First-principles data

Compound  Symmetry  Method  C_V at 50 K [J/(mol K)]  C_V at 100 K [J/(mol K)]  C_V at 200 K [J/(mol K)]  C_V at 298 K [J/(mol K)]  C_V at 600 K [J/(mol K)]  C_V at 1000 K [J/(mol K)]  lab value
Sn7Te10  R-3m  r2SCAN+rVV10  248  364  408  416  422  423  -
ordered Ga0.125Al0.875N  Cm  r²SCAN  1.2  6.4  20.0  30.4  43.4  47.4  -
La6Al2GeS14  P3  r²SCAN  138  315  472  522  559  568  -
AgInGa4Te8  C2  r2SCAN+rVV10  164  266  323  337  346  349  -
orthorhombic GdAlO3  -  r²SCAN  12.0  31.5  69.0  91.5  114.5  121.0  -
Nb4Co2N  Fd-3m  r²SCAN  30.1  88.9  137.2  154.7  168.7  172.2  -
BiSb3Te6  R-3m  r2SCAN+rVV10  154  217  241  245  248  249  -
Cu2O3  Ia-3  r²SCAN  12.0  38.5  77.5  97.5  116.5  121.5  -
CuAu2PS4  P1  r²SCAN  67.2  111.2  158.4  177.6  193.6  197.6  -
Pt2Te  P63/mmc  r²SCAN  34.5  59.1  70.2  72.6  74.4  74.7  -
RbI2  I4/mmm  r2SCAN+rVV10  56.7  69.0  73.2  74.1  74.7  74.7  -
BaSiO3  C2/c  r²SCAN  20.0  44.0  72.0  88.5  111.0  119.0  BaSiO3 (P212121): heat capacity 90 J/(mol K) (298 K, National Bureau of Standards tables value)